| compound | space group | case | method | remark | result | experiment |
|---|---|---|---|---|---|---|
| ScPd3Sn | Cmcm, #63 | - | r2SCAN | - | ε_2 at 3 eV excluding the intraband (Drude) term 11; ε_2 at 5 eV excluding the intraband (Drude) term 8.6 | - |
| Ga2AlSb3 | Cmc2_1, #36 | - | PBEsol+D3 | - | calculated energy gap 0.48 eV | - |
| C10H8ClN3O2Zn | P-1, #2 | - | r²SCAN+rVV10 | - | C24 3.9 GPa; C25 -2.6 GPa; C26 -3.7 GPa; C34 -0.6 GPa; C35 -0.3 GPa; C36 -3.9 GPa | - |
| SrRuRh2Ga4 | R-3m, #166 | - | r2SCAN | - | real dielectric function ε_1(633 nm) 3.9; imaginary dielectric function ε_2(633 nm) 18 | - |
| ilmenite-type magnesium titanium trioxide | - | - | r²SCAN, harmonic | - | r²SCAN maximum phonon frequency ω_max 815 1/cm; lowest r2SCAN vibrational frequency among modes that double the unit cell (negative for an imaginary mode) 133 1/cm; ω_upper/ω_lower of the lowest phonon gap (r2SCAN, 1 if none) 1; C_V per unit volume at 298 K (r²SCAN, harmonic) 2.942 MJ/(m³·K) | - |
| BiSnBS4 | P21 | electrons | r²SCAN + SOC | - | peak relaxation-time-normalized power factor at 300 K 17 ×10¹⁰ W/(m K² s); peak relaxation-time-normalized power factor at 600 K 31 ×10¹⁰ W/(m K² s); peak relaxation-time-normalized power factor at 900 K 37 ×10¹⁰ W/(m K² s) | - |
| FeCoIr3 | R3m, #160 | - | r2SCAN | - | V_zz(Fe) -2.62 ×10²¹ V/m²; Fe quadrupolar asymmetry parameter η_Q 0.00; V_zz(Co) -1.46 ×10²¹ V/m²; Co quadrupolar asymmetry parameter η_Q 0.00; modulus of the cobalt nuclear quadrupole coupling e²Qq/h 14.8 MHz; highest nuclear quadrupole resonance frequency of cobalt 3.17 MHz | - |
| MnNi2 | Cmcm, #63 | - | r2SCAN | - | magnetic moment per atom 1.66 μB per atom | - |
| ScGe2InTe5 | P3m1, #156 | - | rev-vdW-DF2 | - | formation energy from the elements -0.43 eV/atom | - |
| Zr on a 6H-SiC(0001) substrate | - | - | r²SCAN with HSE06 band edges | this method failed its lab check | barrier height Φ_Bn 1.03 eV; barrier height Φ_Bp 1.88 eV | - |
| Sb2(SO4)3 | P21/c | - | r2SCAN | - | E above hull 0.0 meV per atom; cohesive energy 4.21 eV/atom; density 3.88 g/cm³; formation energy with SOC -1.378 eV/atom | formation enthalpy = -574.2 kcal/mol (298 K) |
| Ca2MgPt7P3 | I-4m2 | - | r2SCAN | - | spectral reflectance R(λ) at 450 nm 50 %; spectral reflectance R(λ) at 550 nm 54 %; spectral reflectance R(λ) at 633 nm 61 %; spectral reflectance R(λ) at 650 nm 62 % | - |
| InAl2N3 | Cmc2_1, #36 | - | HSE06 | - | calculated lowest direct bandgap 3.51 eV; bandgap calculated with spin–orbit coupling (SOC) 3.51 eV | - |
| Y2CS | R-3m, #166 | - | PBEsol | - | volume per atom 18.4 Å³ per atom | - |
| amorphous In78Zn22 oxide | - | - | r²SCAN+rVV10 | a learned potential made the glass | constant-volume specific heat (harmonic approximation, 100 K) 0.176 J g⁻¹ K⁻¹; constant-volume specific heat (harmonic approximation, 150 K) 0.252 J g⁻¹ K⁻¹; constant-volume specific heat (harmonic approximation, 200 K) 0.309 J g⁻¹ K⁻¹; constant-volume specific heat (harmonic approximation, 250 K) 0.350 J g⁻¹ K⁻¹; constant-volume specific heat (harmonic approximation, 300 K) 0.379 J g⁻¹ K⁻¹; constant-volume specific heat (harmonic approximation, 400 K) 0.414 J g⁻¹ K⁻¹ | - |
| Sr3NiRhO6 | R-3c, #167 | - | r2SCAN | - | magnetic moment per atom 0.09 μB per atom | - |
| EuAg | Pnma | - | r2SCAN | - | shortest Ag–Ag distance 2.88 angstrom; shortest Eu–Ag distance 3.25 angstrom | - |
| boron nitride (BN) | F-43m, #216 | - | HSE06+BSE | - | 589 nm refractive index with excitonic contributions included 2.161 | refractive index = 2.1 (zinc blende, 300 K, infrared) |
| M-type lutetium orthotantalate | - | - | SevenNet-l3i5 (machine-learned potential) | - | volume per atom 12.0 Å³ per atom | LuTaO4 (P2/c): volume = 11.92 Å³/atom (diffraction) |
| NaPtAuO4 | Imma, #74 | - | r2SCAN | - | calculated energy gap 0.00 eV | - |
| Y4MgZn2Ga | R-3m | - | r2SCAN | - | C11 115 GPa; C12 40.9 GPa; C13 27.1 GPa; C33 123 GPa; C44 30.7 GPa; C14 -9.7 GPa | - |
| NiSiP | F-43m, #216 | - | PBEsol | - | softest optical mode frequency at q = 0 (negative if unstable) 231.6 1/cm | - |
| NaAg3Bi3AuCr16O56 | I4 | - | r2SCAN | - | formation energy from the elements -1.59 eV/atom | - |
| Cs3ReO4 | I-42m, #121 | - | LDA | - | softest optical mode frequency at q = 0 (negative if unstable) 53.46 1/cm; mean electronic dielectric constant ε_∞ 3.757; n_∞ (orientational average) 1.938; optical birefringence (extraordinary minus ordinary) -0.036 | - |
| LiCa2C3H | P4/mbm, #127 | boron at the carbon position, Wyckoff position 2d (0, 0.5, 0) | HSE06 | further charges may be stable | acceptor ionization energy (0/1-) 0.00 eV; E_CBM - E(0/1-) 2.00 eV | - |
| Ba3Mn2O5F2 | I4/mmm, #139 | - | r²SCAN+U | - | calculated energy gap 0.00 eV | - |
| matlockite-type neodymium oxide chloride | - | iron at the neodymium position | r²SCAN with HSE06 band edges | 4f levels left out | E(1+/0) - E_VBM 2.04 eV; donor ionization energy (1+/0) 4.02 eV; acceptor ionization energy (0/1-) 3.12 eV; E_CBM - E(0/1-) 2.94 eV; E(1-/2-) - E_VBM 5.88 eV | - |
| LaY(AsO4)2 | I-4, #82 | T = 300 K | r2SCAN | - | lattice thermal conductivity along the a axis within a single 100 nm grain 4.9 W/m-K; lattice contribution to the thermal conductivity along b within one grain of size 100 nm 4.9 W/m-K; intragranular κ_lat along the c axis (grain size 100 nm) 3.3 W/m-K | - |
| zirconium thallium carbide MAX phase | - | - | r2SCAN | - | ratio of the DOS at E_F to the average DOS on the fuller side 0.41; electronic density of states (DOS) averaged over the fuller side 0.68 per eV per atom | - |
| HfSi2 | P6222 | (11-20) surface, 10.6 Å film | LDA | - | N(E) within ~0.2 eV of E_F 0.506 states/eV per atom | - |
| Ti3W5 | Pmm2, #25 | - | PET-OMAD-S (machine-learned potential) | - | softest optical mode frequency at q = 0 (negative if unstable) 110.0 1/cm | - |
| VMoRh3 | C2/c, #15 | - | r2SCAN | - | free-carrier plasma frequency 4.83 eV; root-mean-square Fermi velocity 3.61 ×10⁵ m/s; ρλ 8.51 ×10⁻¹⁶ Ω m²; minimum plasma frequency 3.85 eV; maximum Drude plasma frequency 5.73 eV; ρλ along the most favorable axis 6.45 ×10⁻¹⁶ Ω m² | - |